Experimental results

Researchers measured NpSb (NaCl type, Fm-3m, 8 atoms per cell) and found that its cell volume V is 244 Å³.
When RbVPO5 (P212121, 32 atoms per cell, 296 K, diffraction) is measured, the cell volume V is 499.9 Å³.
Researchers measured Tm4Mo4O11 (Pbam, Z = 4, 293 K, diffraction) and found that its cell volume V is 936.3 Å³.
When NaC6O8N2H14Cl3 (P-1, 68 atoms per cell, 200 K, diffraction) is measured, the cell volume V is 741.2 Å³.
When CsPrZnTe3 (Cmcm, 24 atoms per cell, 153 K, X-ray diffraction) is measured, the cell volume V is 891.6 Å³.
When EuIn4 (C2/m, Z = 4, diffraction) is measured, the cell volume V is 545.7 Å³.
Researchers measured AlB2 (P6/mmm, Z = 1, 295 K, powder XRD) and found that its cell volume V is 25.46 Å³.
Researchers measured HC4SBr3 (Pna21, 72 atoms per cell, 91 K, diffraction) and found that its cell volume V is 1427 Å³.
When LiCoO2 (hexagonal layered, R-3m, hexagonal axes, 12 atoms per cell) is measured, the cell volume V is 95.8 Å³.
Researchers measured PbS (Fm-3m, 8 atoms per cell, diffraction) and found that its cell volume V is 209.2 Å³.
When YbAg (Pm-3m, Z = 1, diffraction) is measured, the cell volume V is 49.78 Å³.
Researchers measured Tl2GeTe5 (tetragonal, P4/mbm, Z = 4) and found that its cell volume V is 1014 Å³.
When Pd2MnSb (Cu2MnAl type, Fm-3m, Z = 4) is measured, the cell volume V is 259.7 Å³.
Researchers measured NaAgO (I4/mmm, Z = 8, diffraction) and found that its cell volume V is 418.4 Å³.
Researchers measured Er2CuB4O10 (P21/c, Z = 2, diffraction) and found that its cell volume V is 304.1 Å³.
When SiC (4H, P63mc, 8 atoms per cell, 298 K) is measured, the cell volume V is 82.82 Å³.